[experimental] ZrNi2 (C15, Fd-3m, Z = 8): cell volume V = 330.7 Å³, or 13.78 Å³ per atom
[experimental] CuRh2S4 (cuprorhodisite, Fd-3m, Z = 8): cell volume V = 964.4 Å³, or 17.22 Å³ per atom
[experimental] C12H3BO12Ru4 (Cm, 64 atoms per cell, diffraction): cell volume V = 977.3 Å³, or 15.27 Å³ per atom